r2SCAN gives Ti2MoGa3 [No. 65] a mean Bader charge on titanium atoms of 1.17 e, a mean Bader charge on molybdenum atoms of -0.33 e and a mean Bader charge on gallium atoms of -0.67 e. r2SCAN predicts that palmierite-type Ba3Nb2O8 [No. 166] has a B/G ratio of 2.69, a vl of 4.56 km/s, a transverse sound velocity of 2.27 km/s, a Debye velocity of 2.55 km/s, a TD of 293 K and a minimal lattice thermal conductivity (k_min) of 0.75 W m-1 K-1. r2SCAN predicts that Lu3Ir2Hg [No. 123] has a magnetic moment of 0.00 μB per atom. r²SCAN+rVV10 gives the (10-11) surface of Rb3Sc2Cl9 [R-3c] (ending in Cl (out of RbCl3) over RbCl2 (out of RbCl3), Sc, Cl, RbCl, Cl, Sc, RbCl3, RbCl3 and Sc) a surface formation energy of 0.24 J m⁻². HSE06 gives Mg2IBr3 [P-3m1] a calculated VBM–CBM gap of 5.26 eV. r2SCAN gives Hf2PtAu3 [No. 99] a Hf 5d partial density of states at the Fermi level per eV per Hf atom of 0.42, a Pt 5d partial density of states at the Fermi level per eV per Pt atom of 0.079 and an Au 5d partial density of states at the Fermi level per eV per Au atom of 0.032. r²SCAN+rVV10 predicts that Pd(001) on Mo2C(101) (ζ-Fe2N structure) has an interface separation energy of 4.05 J m⁻², a work of adhesion (limited to the metal's work of cohesion) of 4.05 J m⁻² and an equilibrium interfacial distance d0 of 1.75 Å. r²SCAN shifted to the HSE06 gap gives CaHg4F10 [No. 87] a zero-frequency electronic refractive index of 1.70, an ion-clamped dielectric constant of 2.91, a n at 589 nm of 1.73, an optical anisotropy Δn in the long-wavelength limit of 0.000, an optical birefringence at 589 nm of 0.000 and a Vd of 36. r2SCAN gives BaSi2O2N2 [No. 60] a vibrational frequency with the highest IR intensity of 843 cm-1, an integrated intensity of the strongest infrared absorption band of 1496 km/mol, a summed IR intensity ΣI_IR of 6590 km/mol and a max. polar LO freq. of 1087 cm-1. r2SCAN predicts that Ca2CuZn2P3 [P63/mmc] (at 300 K) has a 50% thermal conductivity accumulation frequency of 66 cm-1 and a 90% thermal conductivity accumulation frequency of 127 cm-1. rVV10 gives Na4TiO4 [No. 2] a calculated widest gap in the density of states around EF of 3.188 eV and a calculated energy of the lowest unoccupied state relative to the highest occupied state of 3.188 eV. r2SCAN gives CoNiZnAl [P4mm] a C11 of 227 GPa, a C12 of 135 GPa, a C13 of 125 GPa, a C33 of 208 GPa, a C44 of 137 GPa and a C66 of 138 GPa. Meep, on PBEsol predicts that Hf5Si3B [No. 193] (gap: HSE06, wavelength: 365, period: 100, width: 30, height: 150) has an extinction ratio of the wire grid at 365 nm of 33.8 dB and a wire-grid polarizer transmittance at 365 nm of 65 %. PET-OMat-S (machine-learned potential) gives CrAs2 [No. 12] ([001] axis strained uniaxially by +3%) (remark: without LO-TO splitting) a highest optical phonon frequency at Γ of 332 cm-1. r2SCAN predicts that ZnHfNbC [No. 10] has an electronic density of states near the Fermi level (within about 0.2 eV) of 0.493 states/eV per atom, an arithmetic mean of the Voigt and Reuss shear moduli of 61.44 GPa, an E_VRH of 161.8 GPa, a ν_VRH of 0.317, a polycrystalline longitudinal sound velocity of 4.904 km/s and a vt (polycrystal) of 2.540 km/s. Boltzmann equation in PET-MAD, on a structure that the potential relaxed and DFT didn't gives ordered Ba0.5Sr0.5Te [No. 123] (temperature: 300) a directionally averaged lattice contribution to the thermal conductivity at 300 K (MLFF + BTE) of 5.44 W m-1 K-1, a MLIP-BTE lattice thermal conductivity κL in the best-conducting direction at 300 K of 6.17 W m-1 K-1, a LTC in the most thermally resistive direction at 300 K from the phonon Boltzmann equation with MLIP force constants of 3.96 W m-1 K-1, a ratio of κL along the most conductive direction to that along the least conductive at 300 K (Boltzmann transport, ML interatomic potential) of 1.56, an average isotopically pure lattice thermal conductivity at 300 K (BTE, machine-learning potential) of 5.53 W m-1 K-1 and a MLIP-predicted mean relative line width of the phonon modes at 300 K from the Peierls-Boltzmann equation of 1.34 %. r2SCAN gives ZrNF [No. 14] (evaluated at temperature T = 300 K) a median group velocity of heat-carrying phonons along the direction of lowest thermal conductivity of 2.8 km/s and a median τ of heat-carrying phonons along the direction of lowest κ of 6.6 ps. PBEsol gives SrGa4O7 [No. 15] ([001] axis strained uniaxially by +0.8%) a volume of 14.3 Å^3/atom. As measured, unstrained SrGa4O7 (C2/c) has a volume of 14.11 Å³/atom (diffraction). r2SCAN predicts that the (0001) surface of CaCO3 [P321] (ending in half a plane of Ca over CO3, from the bulk band edges) has a valence band maximum below the vacuum level of 5.79 eV. r2SCAN gives MnSn2 [No. 70] a nearest-neighbour Mn–Sn distance of 2.79 Å. PBEsol predicts that a sheet of Mo3S4Se2 has an electronic density of states near the Fermi level (within about 0.2 eV) of 0.436 states/eV per atom, a spin polarisation near the Fermi level of 20.29 % and a maximum site-projected spin moment of 0.762 μ_B. HSE06+SOC gives hole-type charge carriers in Ba2GaGeN [No. 11] a max. power factor/τ (T = 300 K) of 14 ×10¹⁰ W/(m K² s), a max. power factor/τ (T = 600 K) of 28 ×10¹⁰ W/(m K² s) and a max. power factor/τ (T = 900 K) of 42 ×10¹⁰ W/(m K² s). r2SCAN gives HfTi2N [No. 65] a formation enthalpy of -1.12 eV atom⁻¹. ensemble Monte Carlo (on r²SCAN's valleys corrected by HSE06) predicts that BaYCuSe3 [No. 63] has an average electron velocity over the first 50 nm at 20 kV/cm of 0.16 10⁷ cm/s and an electron vd (20 kV/cm) of 0.172 10⁷ cm/s. r2SCAN gives Pd2PtAgAu4 [P4/mmm] a spectral width of the hyperbolic regime of 0.00 eV and a mean imaginary dielectric constant ε₂ due to interband transitions at wavelengths of 800 to 2500 nm of 24. r2SCAN gives Y2CrIr3 [R-3m] an Y 4d partial density of states at the Fermi level per eV per Y atom of 0.38, a Cr 3d partial density of states at the Fermi level per eV per Cr atom of 1.15 and an Ir 5d partial density of states at the Fermi level per eV per Ir atom of 0.46. r²SCAN+rVV10 gives K2HgTiS4 [No. 82] a volume of 27.1 Å^3/atom. r2SCAN predicts that LaFeP2 [No. 129] (remark: With all its spins parallel, the crystal lies 4.5 meV per spin above this order in r2SCAN, which is far less than in the model. So its spins don't follow the model, and none of these values can be relied on) has an average spin moment per Fe atom including induced moments of 2.49 μ_B. r²SCAN+rVV10 gives MnUTe3 [No. 63] a number of electrons in occupied 3d states per Mn atom of 5.4, a manganese 3d band centre (filled states only, Fermi level at zero) of -3.55 eV, a number of electrons in occupied 6d states per U atom of 2.4, a number of electrons in occupied 5f states per U atom of 3.0, a uranium 5f band centre (filled states only, Fermi level at zero) of -0.71 eV and a number of electrons in occupied 5s states per Te atom of 1.7. r2SCAN gives Bi2(SeO3)3 [No. 14] a B/G ratio of 1.38, a vl of 3.07 km/s, a transverse sound velocity of 1.86 km/s, a Debye velocity of 2.05 km/s, a TD of 245 K and a minimal lattice thermal conductivity (k_min) of 0.60 W m-1 K-1. G0W0 from r²SCAN (with r²SCAN's spin-orbit coupling added) predicts that In5O5(OH)Cl4 [P21/m] has a calculated lowest direct G₀W₀ quasiparticle gap including SOC of 4.55 eV and a calculated Eg,dir − Eg (G0W0+SOC) of 0.27 eV. r²SCAN+U gives MgCo2SbO6 [No. 146] (evaluated at temperature T = 600 K) a κ_lat (a axis) of 7.0 W m-1 K-1, a lattice thermal conductivity along [010] of 7.0 W m-1 K-1 and a lattice thermal conductivity along the c axis of 4.8 W m-1 K-1.